{"formula": "InAg2Au", "sg": "P-3m1, no. 164", "xc": "PET-OMAD-S (machine-learned potential)", "remark": "without LO-TO splitting", "highest zone-center phonon [cm-1]": 178}
{"formula": "KLiTiO3", "sg": "C2/c", "xc": "HSE", "remark": "without LO-TO splitting", "highest zone-center phonon [cm-1]": 830}
{"formula": "double perovskite Ba2CdWO6", "sg": "Fm-3m", "observed": "highest zone-centre phonon = 845 cm⁻¹ (powder, Raman)", "xc": "GGA-PBEsol", "remark": "without LO-TO splitting", "highest zone-center phonon [cm-1]": 840}
{"formula": "AlInN2", "sg": "R3m, no. 160", "xc": "GGA-PBEsol", "remark": "without LO-TO splitting", "highest zone-center phonon [cm-1]": 770}
{"formula": "aluminum phosphate", "sg": "C222, no. 21", "xc": "r²SCAN", "remark": "without LO-TO splitting", "highest zone-center phonon [cm-1]": 1256}
{"formula": "AuCu3-type lanthanum tristannide", "xc": "PET-OMAD-S (machine-learned potential)", "remark": "without LO-TO splitting", "highest zone-center phonon [cm-1]": 139}
{"formula": "CuAuTl2O2", "sg": "C2/m, no. 12", "xc": "r²SCAN", "remark": "without LO-TO splitting", "highest zone-center phonon [cm-1]": 622}
{"formula": "LiSnP", "sg": "R3m", "xc": "r²SCAN", "remark": "without LO-TO splitting", "highest zone-center phonon [cm-1]": 324}
{"formula": "nickel(II) telluride", "sg": "P6_3/mmc, no. 194", "case": "using the PdTe cell parameters", "xc": "PET-OMat-S (machine-learned potential)", "remark": "without LO-TO splitting", "highest zone-center phonon [cm-1]": 99}
{"formula": "sodium titanium disulfide", "sg": "R-3m, no. 166", "xc": "DFT-LDA", "remark": "without LO-TO splitting", "highest zone-center phonon [cm-1]": 402}
{"formula": "ScLiS2", "sg": "P-3m1, no. 164", "xc": "r²SCAN+rVV10", "remark": "without LO-TO splitting", "highest zone-center phonon [cm-1]": 430}
{"formula": "LiAsCl6", "sg": "R-3, no. 148", "xc": "PET-MAD-S 1.6+D3(BJ) (machine-learned potential)", "remark": "without LO-TO splitting", "highest zone-center phonon [cm-1]": 324}
{"formula": "Na3SeO3F", "sg": "R3m, no. 160", "xc": "r²SCAN", "remark": "without LO-TO splitting", "highest zone-center phonon [cm-1]": 825}
{"formula": "NbTa3C2", "sg": "P3m1, no. 156", "xc": "GGA-PBEsol", "remark": "without LO-TO splitting", "highest zone-center phonon [cm-1]": 661}
{"formula": "Ni2SrGe2", "sg": "I4/mmm, no. 139", "xc": "GGA-PBEsol", "remark": "without LO-TO splitting", "highest zone-center phonon [cm-1]": 254}
{"formula": "gamma titanium aluminide", "case": "at 8 GPa", "xc": "PET-OMAD-S (machine-learned potential)", "remark": "without LO-TO splitting", "highest zone-center phonon [cm-1]": 348}
{"formula": "Nb2IrCu", "sg": "Pmm2", "xc": "GGA-PBEsol", "remark": "without LO-TO splitting", "highest zone-center phonon [cm-1]": 231}
{"formula": "C54-titanium disilicide", "case": "at 8 GPa", "xc": "PET-OMAD-S (machine-learned potential)", "remark": "without LO-TO splitting", "highest zone-center phonon [cm-1]": 463}
{"formula": "TiSiC2", "sg": "R3m, no. 160", "case": "(0001) in-plane biaxial strain of +2%", "xc": "PET-MAD-S 1.6+D3(BJ) (machine-learned potential)", "remark": "without LO-TO splitting", "highest zone-center phonon [cm-1]": 779}
{"formula": "hafnium titanate", "sg": "Cmm2, no. 35", "xc": "r²SCAN", "remark": "without LO-TO splitting", "highest zone-center phonon [cm-1]": 821}
{"formula": "wurtzite zinc oxide", "sg": "P6_3mc, no. 186", "observed": "highest zone-centre phonon = 551.7 cm⁻¹ (single crystal, 10 K, inelastic neutron scattering)", "xc": "GGA-PBEsol", "remark": "without LO-TO splitting", "highest zone-center phonon [cm-1]": 532}
{"formula": "calcium magnesium nitride", "sg": "P-3m1, no. 164", "xc": "PET-OMAD-S (machine-learned potential)", "remark": "without LO-TO splitting", "highest zone-center phonon [cm-1]": 502}
{"formula": "RaPbF4", "sg": "Cm", "xc": "HSE", "remark": "without LO-TO splitting", "highest zone-center phonon [cm-1]": 287}
{"formula": "LaCo2B2", "sg": "I4/mmm", "case": "+3% uniaxial strain along [001], other dimensions held", "xc": "CHGNet 0.3.0 (machine-learned potential)", "remark": "without LO-TO splitting", "highest zone-center phonon [cm-1]": 570}
{"formula": "PbTiO3", "sg": "P4mm", "case": "+1.5% biaxial strain in the (001) plane", "observed": "unstrained PbTiO3 (tetragonal perovskite, P4mm): highest zone-centre phonon = 626.8 cm⁻¹ (ceramic, 300 K, unpolarised Raman)", "xc": "GGA-PBEsol", "remark": "without LO-TO splitting", "highest zone-center phonon [cm-1]": 609}
{"formula": "strontium tellurite", "sg": "R3c, no. 161", "xc": "r²SCAN", "remark": "without LO-TO splitting", "highest zone-center phonon [cm-1]": 731}
{"formula": "Ga2Y", "sg": "P6/mmm, no. 191", "case": "(11-20) in-plane biaxial strain of -2.25%", "xc": "GGA-PBEsol", "remark": "without LO-TO splitting", "highest zone-center phonon [cm-1]": 287}
{"formula": "Rb2TiO3", "sg": "P21/m", "xc": "r²SCAN", "remark": "without LO-TO splitting", "highest zone-center phonon [cm-1]": 809}
{"formula": "InScN2", "sg": "P4/mmm, no. 123", "case": "(001) in-plane biaxial strain of -1%", "xc": "GGA-PBEsol", "remark": "without LO-TO splitting", "highest zone-center phonon [cm-1]": 495}
{"formula": "thallium", "sg": "P6_3/mmc, no. 194", "xc": "GGA-PBEsol", "remark": "without LO-TO splitting", "highest zone-center phonon [cm-1]": 88}
{"formula": "HfCuTlSe3", "sg": "Cmcm, no. 63", "xc": "r²SCAN+rVV10", "remark": "without LO-TO splitting", "highest zone-center phonon [cm-1]": 216}
{"formula": "lead bromide", "sg": "Fm-3m, no. 225", "xc": "r²SCAN+rVV10", "remark": "without LO-TO splitting", "highest zone-center phonon [cm-1]": 120}